Simulation summary

Ca₂Co₂Rh₂IrB₄ (Fmmm)
functional: r²SCAN
remark: metallic, and in good metals electrons carry most of the heat
B/G ratio: 2.17
longitudinal sound velocity: 6.30 km s⁻¹
transverse speed of sound: 3.36 km s⁻¹
mean sound velocity vm: 3.76 km s⁻¹
Debye temp.: 477 K
minimum lattice thermal conductivity κ_min: 1.3 W/(m·K)

La₂Mg₁₅Al₂ (R3̄m)
functional: r²SCAN
ħω_p: 2.84 eV
RMS Fermi velocity: 5.11 ×10⁵ m/s
bulk resistivity × electron mean free path: 33.0 ×10⁻¹⁶ Ω m²
lowest plasma frequency ωp: 2.79 eV
maximum Drude plasma frequency: 2.95 eV
ρ × λ (best axis): 30.0 ×10⁻¹⁶ Ω m²

BeGeN2 (I-42d), at 300 K
functional: r²SCAN
lattice thermal conductivity κL in the a direction: 74 W/(m·K)
LTC along the b-axis: 74 W/(m·K)
c-axis phonon thermal conductivity kph: 88 W/(m·K)

Rb₂LaNpTe₄ (P2/m)
functional: HSE06
computed Eg (direct): 1.97 eV

Pd₃Au₃In₂ (Pmmm)
functional: r²SCAN
bulk modulus B: 148 GPa

GaBr₂I (P6₃/mmc)
functional: WC
remark: doubtful: it includes the strain energy of another functional's geometry
formation energy from the elements: -0.40 eV/atom

Cd₂SnGeP₄ (I4̄), +2.4% biaxial strain in the (100) plane
functional: PBEsol
remark: without LO-TO splitting
highest phonon wavenumber at q = 0 (without LO–TO splitting): 349 1/cm

Cu₁₂Ni₂SiTe₁₂ (P1)
functional: PBEsol
shear modulus of elasticity: 10 GPa
Young's modulus E: 28 GPa

Co₂Mn₃Fe(PO₄)₆ (P1)
functional: r²SCAN+U
Fe magnetic moment: -4.01 μ_B

Zr₆Co₅Ni (Immm)
functional: r²SCAN
formation energy from the elements: -0.31 eV/atom

cubic Ba₃SnO(100) on orthorhombic Sb₂Se₃(100)
functional: r²SCAN+rVV10 with HSE06 band edges
remark: this method failed a lab check: a barrier's change between two metals on one substrate
n-type barrier height: 0.07 eV
p-type barrier height: 1.27 eV

film of tetragonal TiAl(110) on tetragonal Co₂B(101)
functional: r²SCAN+rVV10
work of separation per unit area: 4.35 J/m2
shortest film–substrate distance: 2.23 angstrom
work function of the film minus that of the substrate: -0.306 eV

zinc-blende cadmium sulfide (F4̄3m)
functional: PET-MAD-S 1.6+D3(BJ) (machine-learned potential)
V/N: 25.0 Å^3/atom
observed: volume 24.81 Å³/atom (diffraction)

Co4B3 (C2/c), neutral Co vacancy (site 1 of 2), 42-atom cell, B-rich
functional: HSE06
remark: doubtful: it includes the strain energy of another functional's geometry
E_form: 0.71 eV

K₂HgAcF₈ (P1̄)
functional: r²SCAN
energy above the hull (EAH): 53 meV/atom
cohesive energy: 4.00 eV/atom
volumetric mass density: 5.25 g/cm³
formation energy per atom including spin-orbit coupling: -2.943 eV/atom

4H-SiC–Be₀.₆Zr₀.₄O₁.₄ interface
functional: r²SCAN with hybrid band edges
remark: a learned potential made the glass
valence band offset (barrier for holes): 2.382 eV

PbZn₄SiTeO₁₀ (Pnma)
functional: r²SCAN
bulk modulus B: 116 GPa

Al₂GeO₅ (Cmcm), (100) slab, Al₂GeO₅-terminated, with Al₂GeO₅ beneath, from the bulk band edges
functional: HSE06
surface IP: 8.01 eV

Pt5GaAl2 (Pbam)
functional: r²SCAN
V/N: 14.6 Å^3/atom

P213 RhSi(100) on Fm-3m HfC(100)
functional: r²SCAN+rVV10
work of separation per unit area: 3.09 J/m2
shortest film–substrate distance: 2.01 angstrom
work function of the film minus that of the substrate: 0.35 eV

zirconium nitride (P6₃/mmc)
functional: r²SCAN
imaginary dielectric function ε2 (interband only) at 0.5 eV: 6.9
imaginary dielectric function ε2 (interband only) at 0.75 eV: 6.8
imaginary dielectric function ε2 (interband only) at 1 eV: 6.5
imaginary dielectric function ε2 (interband only) at 1.25 eV: 5.5
imaginary dielectric function ε2 (interband only) at 1.5 eV: 5.1
imaginary dielectric function ε2 (interband only) at 2 eV: 4.7

Ti₄MoCo₅ (P4/mmm)
functional: r²SCAN
product of resistivity and electron mean free path along the least favourable axis: 22.2 ×10⁻¹⁶ Ω m²
spin polarization P of the electric current: 27 %

In8BiAs7 (F-43m), (110) surface
functional: r²SCAN
γ_surf: 0.50 J/m2

10M martensite Ni₂MnGa (C2/m)
functional: r²SCAN
product of resistivity and electron mean free path along the least favourable axis: 13.9 ×10⁻¹⁶ Ω m²
spin polarization P of the electric current: 83 %